Calculated properties

Y2MgF8 (space group C2/m) was studied in r²SCAN, where its calculated energy gap equals 8.19 eV. Within r²SCAN, the Sc4RhInGa2(11-20) surface (space group R-3m, rhombohedral) (d_slab = 4.7 Å) is found to have a specific surface energy of 1.12 J m⁻². 4H-gallium nitride (space group P6_3mc, hexagonal) was studied in r²SCAN, where its formation enthalpy equals -0.65 eV per atom. Within r2SCAN+rVV10, La3Ag3Bi4 (space group I-43d, cubic) is found to have a ratio of bulk modulus to shear modulus of 1.83, a longitudinal speed of sound of 3.47 km s⁻¹, a transverse speed of sound of 1.95 km s⁻¹, an average acoustic velocity of 2.17 km s⁻¹, a Debye temperature (ΘD) of 213 K and a minimal lattice thermal conductivity (k_min) of 0.45 W/mK. SrSiN2 (space group Cmce) was studied in r²SCAN, where its atomic volume equals 13.7 A^3/atom. When SrSiN2 (P21/c) is measured, the volume is 13.71 Å³/atom (150 K, diffraction). the Hf2ZrNi(110) surface (space group P4/mmm, tetragonal) (d_slab = 6.7 Å) was studied in r2SCAN+rVV10, where its calculated energy gap equals 0.00 eV. Within r²SCAN, Nd3Ni6Si2 (space group Im-3m) is found to have a minimum Ni–Si interatomic distance of 2.44 Å and a minimum Nd–Ni interatomic distance of 2.86 Å. Within r2SCAN with HSE06 band edges, Nb3Ti on top of a-HfSiO4 (remark: a learned potential made the glass; doubtful) is found to have a barrier height ΦBp of 4.80 eV. cementite-type Pd3P was studied in r²SCAN, where its formation enthalpy equals -0.51 eV per atom. Y3Zr2N4 (space group P-3m1, trigonal) was studied in r2SCAN+rVV10, where its normalized volume derivative of the magnetic moment, (V/M)(dM/dV) equals 0.42 and its bulk modulus (K) equals 153 GPa. Be2ICl3 (space group Cm) was studied in r2SCAN+rVV10, where its energy offset between the first and second valence bands equals 0.42 eV. In3PSb2 (space group Cm, monoclinic) was studied in PBEsol, where its calculated energy gap equals 0.00 eV.